DFT results

compound  space group  system  theory  remark  result  experiment
NiPt2O6  P-31m  -  r2SCAN+U  -  colour parameter L* 54; colour parameter a* -3; yellowness (b*) -9; colour coordinate C* (CIELAB) 9  -
GeBi₂Po₂Te₂  R-3m  -  r2SCAN+D4  -  cell volume per atom 34 Å^3/atom  -
anti-Ruddlesden-Popper Na₄OI₂(001) covered by delafossite PtCoO₂(11-20)  -  -  r2SCAN+rVV10  -  smallest cross-interface atomic separation 2.39 angstrom; interfacial dipole 0.969 eV  -
CsMo₆Se₇  R-3  -  r²SCAN  -  average Bader volume of Cs 38.6 Å^3; average Bader volume of Mo 14.4 Å^3; average Bader volume of Se 30.9 Å^3  -
Au₃In₂Sn₂  C2/m  -  r²SCAN  -  electric field gradient Vzz at In -6.65 ×10²¹ V/m²; ηQ(In) 0.65; In quadrupolar coupling constant CQ (absolute value) 124 MHz; highest nuclear quadrupole resonance frequency of indium 20.0 MHz; electric field gradient Vzz at Sn 12.2 ×10²¹ V/m²; ηQ(Sn) 0.09  -
Ti₄NiN₂  Cmcm  -  r²SCAN  -  occupation n_3d per Ti atom 2.7; EF-referenced center of mass of the occupied Ti 3d partial DOS -2.47 eV; occupation n_3d per Ni atom 8.8; EF-referenced center of mass of the occupied Ni 3d partial DOS -2.63 eV; occupation n_2p per N atom 4.2; EF-referenced center of mass of the occupied N 2p partial DOS -5.25 eV  -
Sr4Ru4O11  P1  -  r²SCAN  -  first-neighbor distance r(Ru–O) 1.95 angstrom; first-neighbor distance r(Sr–O) 2.48 angstrom  -
potassium monophosphide  P2₁2₁2₁  -  r2SCAN + spin-orbit coupling  -  S (undoped, τ ∝ 1/DOS, 900 K) -677 uV/K  -
Zr₃Al₄C₆  R-3m  T/K = 600  r²SCAN  -  frequency ω at which the normalized cumulative κL reaches 50% 158 cm⁻¹; frequency ω at which the normalized cumulative κL reaches 90% 366 cm⁻¹  -
copper cadmium germanium sulfide  Fmm2  -  PET-MAD-S 1.6 (machine-learned potential)  -  cell volume per atom 20 Å^3/atom  Cu2CdGeS4 (Pmn21): volume = 19.85 Å³/atom (diffraction)
BaAc₂H₈  Immm  -  r²SCAN  -  conduction-band effective mass 1.10 m_0  -
CrP₂Se₆  R3  T/K = 300  r2SCAN+rVV10  metallic, and in good metals electrons carry most of the heat; the lattice part leaves out scattering by electrons, so may be too high  a-axis κph within one 100 nm crystallite 2.9 W/(m·K); lattice thermal conductivity along the b axis within a single 100 nm grain 2.9 W/(m·K); lattice thermal conductivity along the c axis within a single 100 nm grain 0.55 W/(m·K)  -
Ga₇BN₈  Cm  -  r²SCAN  -  lattice thermal conductivity along the a axis at room temperature from the Boltzmann transport equation with r2SCAN 46.87 W/(m·K); BTE-calculated b-direction phonon thermal conductivity κph at room temperature in r2SCAN 48.45 W/(m·K); c-axis phonon thermal conductivity κph at room temperature (Boltzmann transport equation, r²SCAN meta-GGA) 46.80 W/(m·K); phonon mean free path at 50% cumulative lattice thermal conductivity at room temperature (BTE, r2SCAN) 203.4 nm; average lattice thermal conductivity κL at room temperature without isotope scattering (Boltzmann transport equation, r2SCAN) 51.56 W/(m·K); r2SCAN BTE 4ph share of heat-carrying phonon scattering at room temperature 2.8 %  -
cubic HfW₂(100)/orthorhombic BaCO₃(101) interface  -  -  r2SCAN+rVV10 with HSE06 band edges  this method failed a lab check: a barrier's change between two metals on one substrate  electron Schottky barrier 2.25 eV; hole Schottky barrier 4.02 eV  -
monolayer MoS2 on TiS2  -  -  r2SCAN+rVV10 with HSE06 band edges  this method failed a lab check: a barrier's change between two contacts, against spectra  electron Schottky barrier 1.59 eV; hole Schottky barrier 0.487 eV  -
SrTi₂Bi₂O  P4/mmm  -  r²SCAN  -  DOS at EF with SOC 0.18 per eV per atom  -
Ba₂CaBi₂  Cmc2₁  substitutional tellurium on the bismuth site, Wyckoff position 4a (0, 0.18, 0.74)  r2SCAN+rVV10 with HSE06 band edges  -  trap level Et − Ev (+/0) 1.34 eV; trap depth Ec − Et (+/0) 0.02 eV  -
zeta-Cu₁₀Sn₃  P6₃/m  -  r²SCAN  -  bulk modulus B 129 GPa  -
AuBr₂  P-1  -  r2SCAN+rVV10 shifted to the HSE06 gap  -  n∞ 3.09; high-frequency dielectric constant 9.54; Δn(λ → ∞) 1.608; birefringence at 589 nm 1.738; direct-transition absorption onset at α = 1 × 10⁴ cm⁻¹ 1.46 eV  -
PrIr₂B₂  Fddd  -  r²SCAN  -  elastic stiffness C11 240 GPa; elastic stiffness C12 157 GPa; elastic stiffness C13 199 GPa; elastic stiffness C22 343 GPa; elastic stiffness C23 133 GPa; elastic stiffness C33 262 GPa  -
spinel nickel orthogermanate  -  -3% [110] uniaxial strain  PBEsol  -  max. atomic spin moment ms 1.542 Bohr magnetons; elastic strain energy 6.011 meV per atom; uniaxial stress σ (positive in tension) -6.324 GPa  unstrained Ni2GeO4 (cubic, Fd-3m): ordered moment = 2.2 μB (for Ni, 4.2 K)
Ta3W4Mo2  P-3m1  -  r²SCAN  -  bulk modulus B 270 GPa  -
Rb₂HgCl₄  P2₁/m  -  r2SCAN+rVV10  -  occupation n_4p per Rb atom 6.0; centre of gravity of the occupied Rb 4p states with respect to the top of the valence band -8.83 eV; occupation n_5d per Hg atom 10; centre of gravity of the occupied Hg 5d states with respect to the top of the valence band -5.29 eV; occupation n_3p per Cl atom 5.7; centre of gravity of the occupied Cl 3p states with respect to the top of the valence band -1.23 eV  -
NaBa₄CuO₄(CO₃)₂  I-42m  -  r²SCAN  -  gravimetric heat capacity at constant volume (298 K) 0.406 kJ/(kg K)  -
Rb₃Ca₂UO₆  C2/m  -  r2SCAN+U  -  size of the spin moment per uranium atom with spin-orbit interaction included 0.84 Bohr magnetons; net spin moment with SOC 0.94 μB per formula unit  -
tetragonal TaMoN(001)/cubic CdSe(100) interface  -  -  r2SCAN+rVV10 with HSE06 band edges  this method failed a lab check: a barrier's change between two metals on one substrate  electron Schottky barrier -0.640 eV; hole Schottky barrier 2.03 eV  -
V₃CrMn₄  P4/mmm  -  r2SCAN + spin-orbit coupling  -  anisotropy constant K 0.055 MJ/m³; magnetocrystalline energy 0.0047 meV per magnetic atom; total spin magnetisation (μ₀M_spin) 0.12 T  -
InGa₂Sn₃  Pn-3m  -  r²SCAN  -  formation energy 0.2 eV per atom  -
Sc₂CF₂  R-3m  -  rVV10  -  formation energy -2.6 eV per atom  -
Ti₂AuGa₃  Imm2  -  r²SCAN  -  average Bader volume of Ti 11.6 Å^3; average Bader volume of Au 22.6 Å^3; average Bader volume of Ga 16.5 Å^3  -
PdPtBi₄  P4/mmm  -  r2SCAN+rVV10  -  formation energy -0.2 eV per atom  -
BaCu₆Ge₂S₈  Pbcm  -  HSE06  -  computed minimum vertical gap between the valence and conduction bands 2.20 eV; computed band gap with SOC 2.19 eV; D_calc 4.67 g/cm^3; decomposition energy (negative if stable) -1 meV per atom  -